Calculated properties

Nb2O5 (space group No. 18)
functional: r2SCAN
shear modulus of elasticity: 62 GPa
modulus of elasticity: 163 GPa
experiment: Nb2O5 (P2/m): shear modulus 58.5 GPa (polycrystal, 295 K, sonic resonance); Nb2O5 (phase not stated): Young's modulus 150 GPa (ceramic, 293 K, hot pressed, approximate value)

ordered ZnTe0.875S0.125 (space group No. 111)
functional: r²SCAN+rVV10
shear modulus of elasticity: 26 GPa
modulus of elasticity: 67 GPa

Zn6Ca5 (space group No. 65)
functional: r2SCAN
shear modulus of elasticity: 14 GPa
modulus of elasticity: 38 GPa

MgV6O15 (space group Cm)
functional: r²SCAN+U
shear modulus of elasticity: 41.5 GPa
modulus of elasticity: 105 GPa
Poisson's coefficient ν: 0.27
density ρ: 3.52 g/cc
bulk modulus B: 62.0 GPa
universal anisotropy index A^U: 1.2

Sr3WO6 (space group C2/c)
functional: r²SCAN+U
shear modulus of elasticity: 47 GPa
modulus of elasticity: 121 GPa

SnCa5Se6 (space group No. 12)
functional: r²SCAN+rVV10
shear modulus of elasticity: 34.3 GPa
modulus of elasticity: 84.9 GPa
Poisson's coefficient ν: 0.24
density ρ: 4.20 g/cc
bulk modulus B: 54.0 GPa
universal anisotropy index A^U: 0.68

MnP2O6 (space group No. 15)
functional: r²SCAN+U
shear modulus of elasticity: 29.5 GPa
modulus of elasticity: 75.5 GPa
Poisson's coefficient ν: 0.28
density ρ: 3.09 g/cc
bulk modulus B: 54.8 GPa
universal anisotropy index A^U: 0.97
experiment: MnP2O6 (amorphous): density 2.92 g/cm³ (melt-quenched glass)

CaNiBN (space group P4/nmm)
functional: r2SCAN
shear modulus of elasticity: 81 GPa
modulus of elasticity: 204 GPa

Pt3CaP (space group No. 99)
functional: r2SCAN
shear modulus of elasticity: 59.6 GPa
modulus of elasticity: 159 GPa
Poisson's coefficient ν: 0.33
density ρ: 12.5 g/cc
bulk modulus B: 155 GPa
universal anisotropy index A^U: 0.15

C10H12MnN2O8S2 (space group No. 14)
functional: r²SCAN+rVV10
shear modulus of elasticity: 11.5 GPa
modulus of elasticity: 30.3 GPa
Poisson's coefficient ν: 0.31
density ρ: 1.97 g/cc
bulk modulus B: 20.1 GPa
universal anisotropy index A^U: 2.9

PdUSe3 (space group Pnma)
functional: r2SCAN
shear modulus of elasticity: 27.8 GPa
modulus of elasticity: 73.4 GPa
Poisson's coefficient ν: 0.32
density ρ: 8.52 g/cc
bulk modulus B: 65.6 GPa
universal anisotropy index A^U: 0.61

CoMnSb (space group No. 225)
functional: r2SCAN
shear modulus of elasticity: 69.0 GPa
modulus of elasticity: 168 GPa
Poisson's coefficient ν: 0.22
density ρ: 7.87 g/cc
bulk modulus B: 101 GPa
universal anisotropy index A^U: 0.00